compound, space group, system, functional, remark, result, measured
orthorhombic YMg₁₄Al, Amm2, -, DFT (r2SCAN), "metallic, and in good metals electrons carry most of the heat", bulk over shear modulus 2.28; longitudinal sound speed 5.65 km/s; transverse sound speed 2.97 km/s; mean sound speed 3.32 km/s; Debye temperature 349 K; minimum lattice thermal conductivity 0.80 W/(m K), -
triclinic NbSe₂Cl₂, P1̄, -, r²SCAN+SOC, "The undoped crystal's own electrons and holes change the coefficient by 10 μV/K or more up to 10¹⁸ per cm³ at 900 K, and the second set's often at heavier doping and lower temperature too. Those values hang on the gap, and on giving electrons and holes the same relaxation time. r2SCAN usually makes a gap too narrow. HSE06 gives these bands a gap of 1.87 eV", "undoped conductivity over relaxation time (best conducting, 600 K) 0.00027 ×10¹⁸ per Ω m s; undoped conductivity over relaxation time (best conducting, 900 K) 0.018 ×10¹⁸ per Ω m s; undoped conductivity over relaxation time (second, 600 K) 0.00016 ×10¹⁸ per Ω m s; undoped conductivity over relaxation time (second, 900 K) 0.0098 ×10¹⁸ per Ω m s; undoped conductivity over relaxation time (third, 600 K) 4.8e-05 ×10¹⁸ per Ω m s; undoped conductivity over relaxation time (third, 900 K) 0.0031 ×10¹⁸ per Ω m s", -
triclinic ZnInAlSeTe₃, P1, -, DFT (r2SCAN), -, lowest optical phonon at the zone centre (negative if imaginary) 60.42 cm⁻¹, -
tetragonal Rb₂Mg₂H₄ClF, I4/mmm, -, PBEsol+D3(BJ)-ATM, -, volume 15.3 Å³/atom, -
Pd(111)/TiSi(210) interface, -, -, r²SCAN+rVV10, -, spacing 1.72 Å, -
orthorhombic Rb₂GeF₄, Cmcm, -, DFT (r2SCAN), -, energy above hull 71 meV/atom; cohesive energy 3.95 eV/atom; density 3.55 g/cm³, -
tetragonal SrMg₃In₄, P4/mmm, -, DFT (r2SCAN), -, energy of formation -0.24 eV/atom, -
BaSiO3, C2/c, holes, HSE06+SOC, "The holes are so heavy that they may hop rather than move in bands, which the calculation assumes", Seebeck coefficient at 300 K (doping 1e+18 per cm³) 722 μV/K; Seebeck coefficient at 300 K (doping 1e+19 per cm³) 524 μV/K; Seebeck coefficient at 300 K (doping 1e+20 per cm³) 324 μV/K, -
cubic ScNi₄Bi, F4̄3m, -, DFT (r2SCAN), -, energy of formation -0.21 eV/atom, -
BaSrF4, I41/amd, -, hybrid DFT (HSE06), -, theoretical band gap 8.76 eV, -
orthorhombic YSi₃N₅, P2₁2₁2₁, "point defect Al_Si, at (0.04, 0.96, 0.04), Wyckoff 4a", hybrid DFT (HSE06), further charges may be stable, transition level above valence band (0/-1) 0.84 eV; transition level below conduction band (0/-1) 4.30 eV, -
orthorhombic Zr₂Fe₂Al, Immm, -1.5% [100] uniaxial strain, DFT (r2SCAN), -, lattice constant a 4.018 Å; lattice constant b 5.174 Å; lattice constant c 7.718 Å; density 6.646 g/cm³; mean distance to the nearest neighbour 2.431 Å; shortest distance from Al to its first shell of neighbours 2.526 Å, -
orthorhombic Al₂W₃O₁₂, Pbcn, -, DFT (r2SCAN), -, volume 15.4 Å³/atom, -
orthorhombic Cs₂ZnO₂, Ibam, "temperature: 900, bands: hse06, carriers: electrons, doping: 19", "strained cells' levels (r²SCAN, without spin-orbit coupling)", -, electrons' deformation potential 5.2 eV, -
hexagonal WO₃, P6/mmm, -, HSEsol, -, theoretical band gap 1.62 eV, "WO3 (hexagonal, P6/mmm): band gap 2.74 eV (nanostructure, UV-vis diffuse reflectance)"
tetragonal CaLaBiO, P4/nmm, -, r²SCAN+rVV10, -, states at Fermi level with spin-orbit coupling 0.13 per eV per atom, -